Simulation summary

Crystal, Symmetry, Case, Method, Remark, Result, measured
Ca4Au, Fdd2, -, DFT-r2SCAN, -, distance to the convex hull 53 meV atom⁻¹; cohesion energy 2.70 eV atom⁻¹; DOS(EF) 0.73 per eV per atom; band-structure Sommerfeld coefficient γ_band 8.65 mJ/(mol K²); mass density 3.09 g/cm^3; energy of formation including the spin-orbit interaction -0.357 eV atom⁻¹, -
NiZnGa₂, Cmcm, -, DFT-r2SCAN, -, distance to the convex hull 90 meV atom⁻¹; cohesion energy 3.14 eV atom⁻¹; DOS(EF) 0.24 per eV per atom; band-structure Sommerfeld coefficient γ_band 2.28 mJ/(mol K²); mass density 7.81 g/cm^3, -
tetragonal Fe₂B, -, -, "r2SCAN, quasi-harmonic to first order, at constant pressure, with the electrons' part, if any", -, "CP (r²SCAN, T = 300 K) 62.7 J/(mol K)", -
SrTiPt₂Ga, I4̄m2, -, PBEsol+DMFT, -, Sommerfeld coefficient 15.525 mJ/(mol K²), -
ordered Ga₀.₂Al₀.₈P, Imm2, -, DFT-r2SCAN, -, phonon entropy at 50 K 2.2 J/(mol K); phonon entropy at 100 K 9.8 J/(mol K); phonon entropy at 200 K 27.6 J/(mol K); phonon entropy at 298 K 42.6 J/(mol K); phonon entropy at 600 K 74.2 J/(mol K); phonon entropy at 1000 K 98.8 J/(mol K), -
BaSrZnN₂, I4mm, -, DFT-r2SCAN, -, isochoric molar heat capacity at 50 K 38.0 J/(mol K); isochoric molar heat capacity at 100 K 73.0 J/(mol K); isochoric molar heat capacity at 200 K 99.0 J/(mol K); isochoric molar heat capacity at 298 K 109.5 J/(mol K); isochoric molar heat capacity at 600 K 120.0 J/(mol K); isochoric molar heat capacity at 1000 K 123.0 J/(mol K), -
Ti3TaC3, Cmcm, -1.6% biaxial strain in the (010) plane, PBEsol+DMFT, -, Sommerfeld coefficient 6.363 mJ/(mol K²), -
ErNbSi, I4/mmm, "double counting: fixed, bands: r2scan, kelvin: 600", r2SCAN+DMFT at 600 K with a fixed double counting, 4f levels left out, "magnetic-ion character at the poorer band edge in DMFT, set to 0 if gapless or if a wide band determines the gap 0.00 %; electronic heat capacity coefficient by DMFT 9.15 mJ/(mol K²)", -
Ce3PS2, Immm, -, DFT-r2SCAN, -, distance to the convex hull 0.0 meV atom⁻¹; cohesion energy 5.73 eV atom⁻¹; DOS(EF) 0.60 per eV per atom; band-structure Sommerfeld coefficient γ_band 8.58 mJ/(mol K²); mass density 5.68 g/cm^3, -
PdNi₂In, P4/mmm, -, PBEsol+DMFT, -, Sommerfeld coefficient 28.636 mJ/(mol K²), -
RuCo2Pt4Ni, P2/m, -, PBEsol+DMFT, -, Sommerfeld coefficient 76.656 mJ/(mol K²), -
LaNiRhGa, R3m, -, DFT-r2SCAN, -, distance to the convex hull 49 meV atom⁻¹; cohesion energy 4.87 eV atom⁻¹; DOS(EF) 0.51 per eV per atom; band-structure Sommerfeld coefficient γ_band 4.84 mJ/(mol K²); mass density 8.01 g/cm^3, -
CaPtGa, P63/mmc, -, DFT-r2SCAN, -, distance to the convex hull 59 meV atom⁻¹; cohesion energy 4.46 eV atom⁻¹; DOS(EF) 0.60 per eV per atom; band-structure Sommerfeld coefficient γ_band 4.29 mJ/(mol K²); mass density 8.02 g/cm^3; energy of formation including the spin-orbit interaction -0.912 eV atom⁻¹, -
LaPtCuGa₂, P4/nmm, -, DFT-r2SCAN, -, distance to the convex hull 56 meV atom⁻¹; cohesion energy 4.59 eV atom⁻¹; DOS(EF) 0.54 per eV per atom; band-structure Sommerfeld coefficient γ_band 6.35 mJ/(mol K²); mass density 9.57 g/cm^3; energy of formation including the spin-orbit interaction -0.746 eV atom⁻¹, -
La₄SnP₂, I4̄2d, -, r2SCAN+rVV10, -, distance to the convex hull 77 meV atom⁻¹; cohesion energy 5.22 eV atom⁻¹; DOS(EF) 0.84 per eV per atom; band-structure Sommerfeld coefficient γ_band 13.93 mJ/(mol K²); mass density 6.10 g/cm^3; energy of formation including the spin-orbit interaction -1.302 eV atom⁻¹, -
MgZr₂Pd₂, P4/mbm, -, DFT-r2SCAN, -, distance to the convex hull 0.0 meV atom⁻¹; cohesion energy 4.85 eV atom⁻¹; DOS(EF) 0.57 per eV per atom; band-structure Sommerfeld coefficient γ_band 6.75 mJ/(mol K²); mass density 7.20 g/cm^3, -
Pt₄NiAu, P4/mmm, -, PBEsol+DMFT, -, Sommerfeld coefficient 28.842 mJ/(mol K²), -
TaMo₂B₄, Immm, -, DFT-r2SCAN, -, distance to the convex hull 17 meV atom⁻¹; cohesion energy 6.89 eV atom⁻¹; DOS(EF) 0.33 per eV per atom; band-structure Sommerfeld coefficient γ_band 5.53 mJ/(mol K²); mass density 10.08 g/cm^3; energy of formation including the spin-orbit interaction -0.599 eV atom⁻¹, -
SrPbHfNbO₆, P4/nmm, -, PBEsol+DMFT, -, Sommerfeld coefficient 12.71 mJ/(mol K²), -
ordered Ta₂W₀.₅Mo₀.₅, P4/mmm, -, PBEsol+DMFT, -, Sommerfeld coefficient 6.999 mJ/(mol K²), -
Zn₂RuGa₃, R3̄m, -, PBEsol+DMFT, -, Sommerfeld coefficient 3.588 mJ/(mol K²), -
lithiowodginite (LiTa₃O₈), -, -, DFT-r2SCAN, -, phonon entropy at 50 K 16 J/(mol K); phonon entropy at 100 K 55 J/(mol K); phonon entropy at 200 K 146 J/(mol K); phonon entropy at 298 K 227 J/(mol K); phonon entropy at 600 K 403 J/(mol K); phonon entropy at 1000 K 548 J/(mol K), -
Sn₂Te₃, R3̄m, -, r2SCAN+rVV10, -, distance to the convex hull 0.0 meV atom⁻¹; cohesion energy 3.12 eV atom⁻¹; DOS(EF) 0.45 per eV per atom; band-structure Sommerfeld coefficient γ_band 5.30 mJ/(mol K²); mass density 6.50 g/cm^3; energy of formation including the spin-orbit interaction -0.230 eV atom⁻¹, -
Fe₄Co, Fmmm, -, DFT-r2SCAN, -, distance to the convex hull 44 meV atom⁻¹; cohesion energy 4.74 eV atom⁻¹; DOS(EF) 0.47 per eV per atom; band-structure Sommerfeld coefficient γ_band 5.60 mJ/(mol K²); mass density 8.14 g/cm^3, -
Sr₃CaAs₂N, Immm, -, r2SCAN+rVV10, -, distance to the convex hull 52 meV atom⁻¹; cohesion energy 3.91 eV atom⁻¹; DOS(EF) 0.39 per eV per atom; band-structure Sommerfeld coefficient γ_band 6.44 mJ/(mol K²); mass density 4.20 g/cm^3, -
SiC, Pm3̄n, -, "r2SCAN, harmonic", -, r2SCAN ratio of the top to the bottom of the first phonon gap (1 if gapless) 1.04; phonon zero-point energy computed with the r2SCAN functional 107.8 meV atom⁻¹; phonon entropy at 298 K calculated with r2SCAN 18.6 J/(mol K), SiC (phase not stated): standard entropy 16.61 J/(mol K) (298.15 K)
SnNb₃S₆, P6₃/mcm, -, DFT-r2SCAN, -, phonon entropy at 50 K 23 J/(mol K); phonon entropy at 100 K 73 J/(mol K); phonon entropy at 200 K 178 J/(mol K); phonon entropy at 298 K 260 J/(mol K); phonon entropy at 600 K 423 J/(mol K); phonon entropy at 1000 K 547 J/(mol K), -
Ni₂NbSn, P6₃/mmc, -, DFT-r2SCAN, -, distance to the convex hull 41 meV atom⁻¹; cohesion energy 4.99 eV atom⁻¹; DOS(EF) 0.69 per eV per atom; band-structure Sommerfeld coefficient γ_band 6.48 mJ/(mol K²); mass density 9.20 g/cm^3; energy of formation including the spin-orbit interaction -0.244 eV atom⁻¹, "Ni2NbSn (AlCu2Mn type, Fm-3m): density 9.34 g/cm³ (powder, X-ray density); Ni2NbSn (Fm-3m): Sommerfeld coefficient 5.16 mJ/(mol K²)"
Ta8Ir, I4/mmm, -, DFT-r2SCAN, -, distance to the convex hull 30 meV atom⁻¹; cohesion energy 8.08 eV atom⁻¹; DOS(EF) 0.86 per eV per atom; band-structure Sommerfeld coefficient γ_band 18.18 mJ/(mol K²); mass density 17.32 g/cm^3; energy of formation including the spin-orbit interaction -0.223 eV atom⁻¹, -
GdY₂PdPt₂In₃, Amm2, -, DFT-r2SCAN, -, distance to the convex hull 1 meV atom⁻¹; cohesion energy 4.94 eV atom⁻¹; DOS(EF) 0.69 per eV per atom; band-structure Sommerfeld coefficient γ_band 14.58 mJ/(mol K²); mass density 9.96 g/cm^3; energy of formation including the spin-orbit interaction -1.050 eV atom⁻¹, -
KPd2P2, I4/mmm, -, PBEsol+DMFT, -, Sommerfeld coefficient 5.095 mJ/(mol K²), -
Y2IrSi, P21/m, -, DFT-r2SCAN, -, distance to the convex hull 59 meV atom⁻¹; cohesion energy 5.93 eV atom⁻¹; DOS(EF) 0.61 per eV per atom; band-structure Sommerfeld coefficient γ_band 5.72 mJ/(mol K²); mass density 7.47 g/cm^3; energy of formation including the spin-orbit interaction -0.915 eV atom⁻¹, -